DFT results

compound  space group  case  method  result  measured
Ti₃Rh₂NiGaAl₂  Amm2, No. 38  -  HSE06 hybrid DFT  computed E_gap 0.0 eV  -
ScAl₂BP₄  Imm2, No. 44  -  MACE-MPA-0 (machine-learned potential)  compression modulus 65 GPa  -
rock-salt gallium mononitride  -  uniaxial strain ε = +2% along [001]  PET-MAD-S 1.6 (machine-learned potential)  E_strain 2.447 meV atom⁻¹; uniaxial normal stress (compression negative) 4.089 GPa  -
CsPbMnCl6  P1  -  HSE06 hybrid DFT  computed min. direct gap 1.99 eV; computed band gap including spin-orbit coupling 1.90 eV  -
La₂ZnO₂  I4/mmm, No. 139  Laᵢ (q = 0), periodic cell with 25 atoms  r2SCAN meta-GGA  largest host-atom relaxation distance 2.549 Å  -
germanium monophosphide  R-3m, No. 166  -  r2SCAN+rVV10  computed E_gap 0.0 eV  GeP (C2/m): band gap 0.9 eV
NaTl(SeO₄)₂  C2/m, No. 12  -  HSE06 hybrid DFT  computed E_gap 3.3 eV  -
CePtSi  I4₁md, No. 109  P = 1.5 GPa  HSE06 hybrid DFT  atomic volume 20 A^3/atom  -
Ag₂CoGe₂Te₅  Cm, No. 8  -  r2SCAN+rVV10  net magnetic moment μ 0.0 μ_B/atom  -
Mg2(BO3)F  Pnma  Si on B's site  r2SCAN with HSE06 band edges  (+1/0) defect level above the top of the valence band 3.53 eV; (+1/0) defect level below the bottom of the conduction band 3.01 eV; (0/-1) defect level above the top of the valence band 4.04 eV; (0/-1) defect level below the bottom of the conduction band 2.50 eV  -
bismuth selenide iodide  P2₁/m, No. 11  -  PET-MAD-S 1.6+D3(BJ) (machine-learned potential)  atomic volume 35 A^3/atom  BiSeI (Pnma): volume 32.34 Å³/atom (293 K, diffraction)
GdOI  P4/nmm, No. 129  -  r2SCAN+rVV10 shifted to the HSE06 gap  absorption threshold for vertical transitions at α = 1 μm⁻¹ 4.74 eV; computed optical absorption onset relative to Eg 0.23 eV; absorption threshold for vertical transitions at α = 10 μm⁻¹ 5.12 eV; direct contribution to the absorption coefficient at 589 nm 0.00 per μm; ideal PCE at 0.5 μm absorber thickness (direct transitions only) 0.0 %  -